{"compound": "tetragonal BaCu2Si2", "space_group": "No. 139", "method": "r2SCAN, for the best-conducting or the mean polarisation", "remark": "above a zero of ε1 at 1.84 eV that is too damped to count", "energy of the lowest plasmon for the best-conducting or the mean polarisation [eV]": 13.72}
{"compound": "orthorhombic PtGa2", "space_group": "No. 64", "method": "r2SCAN+rVV10", "density [g/cm³]": 11.09, "cohesive energy [eV/atom]": 4.62, "states at Fermi level [per eV per atom]": 0.364}
{"compound": "tetragonal LiGaSiS4", "space_group": "No. 82", "method": "r2SCAN", "formation energy [eV per atom]": -1.01}
{"compound": "orthorhombic PdP2", "space_group": "No. 65", "method": "r2SCAN", "formation energy [eV per atom]": -0.37}
{"compound": "hexagonal YBaPI2", "space_group": "No. 187", "system": "at 6 gigapascals", "method": "r2SCAN+rVV10", "calculated smallest direct gap [eV]": 0.851}
{"compound": "B2 ScPt", "space_group": "No. 221", "method": "r2SCAN+rVV10", "density [g/cm³]": 11.37, "cohesive energy [eV/atom]": 6.46, "states at Fermi level [per eV per atom]": 0.54}
{"compound": "thortveitite-type In2Si2O7", "method": "PBEsol", "formation energy [eV per atom]": -2.35}
{"compound": "triclinic NaCrF3", "method": "r2SCAN+rVV10", "density [g/cm³]": 3.52, "energy above competing phases [meV/atom]": 89, "cohesive energy [eV/atom]": 4.34}
{"compound": "CsH2PO4", "space_group": "P21", "method": "DD-r2SCANH with spin-orbit coupling", "excess of the least direct gap over the band gap by DD-r2SCANH [eV]": 0.08}
{"compound": "wurtzite AlP", "method": "rSCAN", "hole mass (harmonic mean over directions) [m_e]": 0.458}
{"compound": "A15 V3Ir", "space_group": "No. 223", "method": "r2SCAN", "lowest optical phonon at the zone centre (negative if imaginary) [cm⁻¹]": 138.8}
{"compound": "orthorhombic OsS2", "space_group": "No. 58", "observed": "OsS2 (Pa-3): volume = 14.79 Å³/atom (diffraction)", "method": "r2SCAN", "volume [Å³ per atom]": 15.5}
{"compound": "monoclinic TaI4Br", "space_group": "No. 15", "method": "r2SCAN+D4", "density [g/cm³]": 5.13, "energy above competing phases [meV/atom]": 33}
{"compound": "tetragonal WSBr4", "space_group": "No. 79", "observed": "WSBr4 (P21/c): density = 5.06 g/cm³ (single crystal, X-ray density, X-ray diffraction)", "method": "r2SCAN+rVV10", "density [g/cm³]": 4.87, "energy above competing phases [meV/atom]": 26, "cohesive energy [eV/atom]": 3.45}
{"compound": "monoclinic TlCu3Se2", "space_group": "No. 12", "method": "r2SCAN", "formation energy [eV per atom]": -0.24}
{"compound": "rhombohedral Rb3AuS2", "space_group": "No. 167", "method": "r2SCAN+rVV10", "shear modulus [GPa]": 8, "Young's modulus [GPa]": 21}
{"compound": "cubic Cu2O", "space_group": "No. 224", "system": "Mn_{Cu} defect, 1 of 32 replaced", "method": "r2SCAN", "remark": "doubtful: the moment doesn't fit the electron count, so bands are partly filled on this k-mesh", "net spin moment of the cell [μB]": 4.25, "largest spin moment on one atom [μB]": 3.474}
{"compound": "hexagonal Sc3V2Pt3", "space_group": "No. 193", "method": "r2SCAN", "volume [Å³ per atom]": 17.6}
{"compound": "monoclinic TaSnSe4", "space_group": "No. 12", "system": "2D form, N = 2 layers", "method": "PBE+D3(BJ)", "cleavage energy [J/m²]": 0.48}
{"compound": "triclinic AlCrVO7", "space_group": "No. 2", "system": "metal: Li, role: cathode", "method": "r2SCAN", "mean voltage with Li down to 1.5 V [V]": 3.22, "capacity for Li down to 1.5 V [mAh/g]": 443, "change of volume with Li down to 1.5 V [%]": -2}
{"compound": "hexagonal BaMgSi", "space_group": "No. 189", "observed": "BaMgSi (anti-PbFCl type, P4/nmm): density = 3.76 g/cm³ (from cell volume, X-ray)", "method": "r2SCAN", "density [g/cm³]": 3.66, "energy above competing phases [meV/atom]": 151, "cohesive energy [eV/atom]": 3.13, "states at Fermi level [per eV per atom]": 0.07}
{"compound": "rhombohedral CrTiO3", "space_group": "No. 148", "method": "r2SCAN+rVV10", "magnetic moment [μB per atom]": 0.00}
{"compound": "trigonal RbNaSO3", "space_group": "No. 164", "method": "r2SCAN+rVV10", "volume [Å³ per atom]": 15.3}
{"compound": "rhombohedral AlBAs2", "space_group": "No. 160", "system": "+1.6% (0001) biaxial strain", "method": "PBEsol", "transverse speed of sound in a polycrystal [km/s]": 3.696, "elastic Debye temperature [K]": 459.0}